DFT results

crystal & space group & functional & remark & result \\
\hline
Br$_{8}$Na$_{2}$OsTl & P2/m, No. 10 & r²SCAN+rVV10 & - & ΔE$_{hull}$ 48 meV atom⁻¹; E$_{coh}$ 2.93 eV per atom; theoretical density 5.23 g cm⁻³; formation energy per atom including spin-orbit coupling -0.836 eV per atom \\
Br$_{6}$HfMn & P$\bar{3}$1c, No. 163 & r²SCAN+U+rVV10 & - & ΔE$_{hull}$ 0.0 meV atom⁻¹; theoretical density 4.97 g cm⁻³; formation energy per atom including spin-orbit coupling -1.462 eV per atom \\
Ac$_{2}$AlRbS$_{5}$ & I4/mcm, No. 140 & r²SCAN+rVV10 & - & ΔE$_{hull}$ 11 meV atom⁻¹; E$_{coh}$ 5.17 eV per atom; theoretical density 5.14 g cm⁻³; formation energy per atom including spin-orbit coupling -2.091 eV per atom \\
Ce$_{2}$NiSe$_{4}$ & P2$_{1}$/m, No. 11 & r2SCAN meta-GGA & - & ΔE$_{hull}$ 55 meV atom⁻¹; E$_{coh}$ 4.88 eV per atom; theoretical density 6.52 g cm⁻³ \\
NaNp2F9 & Pnma & r2SCAN meta-GGA & - & ΔE$_{hull}$ 0.0 meV atom⁻¹; E$_{coh}$ 5.34 eV per atom; theoretical density 6.67 g cm⁻³; formation energy per atom including spin-orbit coupling -3.867 eV per atom \\
ZnSc2GeO6 & R3 & r2SCAN meta-GGA & - & ΔE$_{hull}$ 63 meV atom⁻¹; E$_{coh}$ 5.81 eV per atom; theoretical density 4.99 g cm⁻³ \\
Cs$_{2}$O$_{12}$PdPu$_{3}$ & C2/m, No. 12 & r2SCAN meta-GGA & - & ΔE$_{hull}$ 72 meV atom⁻¹; E$_{coh}$ 4.95 eV per atom; theoretical density 6.84 g cm⁻³; formation energy per atom including spin-orbit coupling -2.299 eV per atom \\
C$_{13}$H$_{21}$BrN$_{2}$O & P$\bar{1}$, No. 2 & r²SCAN+rVV10 & - & ΔE$_{hull}$ 110 meV atom⁻¹; E$_{coh}$ 4.50 eV per atom; theoretical density 1.49 g cm⁻³ \\
K2Fe(HPO4)(H2PO4)F2 & P21 & r²SCAN+U & - & ΔE$_{hull}$ 0.0 meV atom⁻¹; theoretical density 2.81 g cm⁻³ \\
Cd$_{2}$O$_{3}$Sr & Immm, No. 71 & r2SCAN meta-GGA & - & ΔE$_{hull}$ 12 meV atom⁻¹; E$_{coh}$ 3.90 eV per atom; theoretical density 6.99 g cm⁻³ \\
SrCoO3 & R-3m & r²SCAN+U & One compound that might be among its lowest competing phases, Sr5Co4O12 (from the Materials Project, space group P-3c1, with 126 atoms in its primitive cell), went uncalculated, so the energy above the hull may be too low & ΔE$_{hull}$ 86 meV atom⁻¹ \\
Cs$_{3}$NbPo$_{4}$ & I$\bar{4}$3m, No. 217 & r²SCAN+rVV10 & - & ΔE$_{hull}$ 34 meV atom⁻¹; E$_{coh}$ 3.12 eV per atom; theoretical density 5.62 g cm⁻³; formation energy per atom including spin-orbit coupling -0.688 eV per atom \\